{"compound": "barium yttrium fluoride Ba2YF7", "space_group": "P-1", "method": "r²SCAN", "V/N [Å³/atom]": 16.7}
{"compound": "MnTiO4", "space_group": "Cmmm", "method": "LDA", "V/N [Å³/atom]": 9.5}
{"compound": "lanthanum palladium germanide LaPdGe3", "space_group": "I4mm", "method": "r²SCAN", "V/N [Å³/atom]": 20.3}
{"compound": "wurtzite zinc telluride", "space_group": "P6_3mc", "method": "bond-order (force field)", "V/N [Å³/atom]": 27.4, "expt.": "volume = 27.59 Å³/atom (diffraction)"}
{"compound": "Ag2ZnF4", "space_group": "I4/mmm", "method": "r²SCAN", "V/N [Å³/atom]": 13.7}
{"compound": "calcium orthotellurate", "space_group": "R-3", "method": "r²SCAN", "V/N [Å³/atom]": 14.1}
{"compound": "calcium magnesium beryllium nitride CaMgBeN2", "space_group": "C2/m", "method": "r²SCAN", "V/N [Å³/atom]": 12.5}
{"compound": "tellurium trioxide", "space_group": "R-3c", "method": "r2SCAN+rVV10", "V/N [Å³/atom]": 11.3, "expt.": "volume = 11.27 Å³/atom (diffraction)"}